Reported measurements

## CdMo6Se8 (Chevrel phase, rhombohedral, R-3, 45 atoms per cell, hexagonal axes)
Measured results
unit cell volume: 923.1 Å³

## Cr2O3 (D5_1 type (corundum), R-3c, hexagonal axes, Z = 6)
Measured results
unit cell volume: 288.8 Å³

## Ti5Si3 (P63/mcm, 16 atoms per cell, diffraction)
Measured results
unit cell volume: 249.1 Å³

## NiO (Fm-3m, Z = 4, 298 K)
Measured results
unit cell volume: 72.43 Å³

## Ce2O3 (D5_2 type, P-3m1, 5 atoms per cell)
Measured results
unit cell volume: 79.55 Å³

## SrV3O7 (Pmmn, Z = 2, 275 K, diffraction)
Measured results
unit cell volume: 296.1 Å³

## La(OH)3 (hexagonal, P63/m, 14 atoms per cell, X-ray diffraction)
Measured results
unit cell volume: 142.4 Å³

## K2CaAs2O7 (P21/c, 48 atoms per cell, diffraction)
Measured results
unit cell volume: 760.9 Å³

## Fe3N (P6322, Z = 2, diffraction)
Measured results
unit cell volume: 84.63 Å³

## HfW2 (MgCu2 type, Fd-3m, 24 atoms per cell)
Measured results
unit cell volume: 437.9 Å³

## EuTiO3 (tetragonal perovskite, I4/mcm, 20 atoms per cell, 100 K, high-resolution powder x-ray diffraction)
Measured results
unit cell volume: 238.1 Å³

## C4H4O5N6 (P21/c, Z = 4, 294 K, diffraction)
Measured results
unit cell volume: 748.2 Å³

## MnTe2 (pyrite type, Pa-3, Z = 4)
Measured results
unit cell volume: 336 Å³

## Ca5(PO4)3Cl (chlorapatite, hexagonal, P63/m, 42 atoms per cell)
Measured results
unit cell volume: 544.2 Å³

## NiS2 (vaesite, Pa-3, 12 atoms per cell)
Measured results
unit cell volume: 182.1 Å³

## EuBPt4 (P6/mmm, 12 atoms per cell, 293 K, diffraction)
Measured results
unit cell volume: 203.3 Å³

## CaMg2Ni9 (PuNi3 type, R-3m, hexagonal axes, Z = 3)
Measured results
unit cell volume: 495.6 Å³

## Na3PS2O2 (Pbca, Z = 8, diffraction)
Measured results
unit cell volume: 1163 Å³

## CsAlCl4 (Pnma, 24 atoms per cell, diffraction)
Measured results
unit cell volume: 776.4 Å³

## C8H10O (P-1, Z = 2, 100 K, diffraction)
Measured results
unit cell volume: 328.8 Å³

## LaGe (Pnma, Z = 4)
Measured results
unit cell volume: 214.5 Å³

## GaP (F-43m, 8 atoms per cell, diffraction)
Measured results
unit cell volume: 161.9 Å³

## C6H4NBr2Cl (Pnma, Z = 4, 293 K, diffraction)
Measured results
unit cell volume: 832.9 Å³

## La2SrAl2O7 (Ruddlesden-Popper n=2, I4/mmm, 24 atoms per cell)
Measured results
unit cell volume: 287.2 Å³

## Ga4Bi2O9 (Pnma, Z = 4, 293 K, diffraction)
Measured results
unit cell volume: 652.7 Å³

## K9Eu3Si12O32F2 (P-1, Z = 1, 296 K, diffraction)
Measured results
unit cell volume: 888.4 Å³

## Ca2Ta2O7 (pyrochlore, Fd-3m, 88 atoms per cell)
Measured results
unit cell volume: 1131 Å³

## Cs3Cu2Cl5 (Pnma, 40 atoms per cell, diffraction)
Measured results
unit cell volume: 1267 Å³

## BaCu8As4 (I4/m, 26 atoms per cell, structure determination)
Measured results
unit cell volume: 433.8 Å³

## RaF2 (fluorite type, Fm-3m, Z = 4)
Measured results
unit cell volume: 258.2 Å³

## CeRh3B2 (CeCo3B2 type, P6/mmm, Z = 1)
Measured results
unit cell volume: 80.06 Å³

## HBr (Fm-3m, Z = 4, diffraction)
Measured results
unit cell volume: 191.1 Å³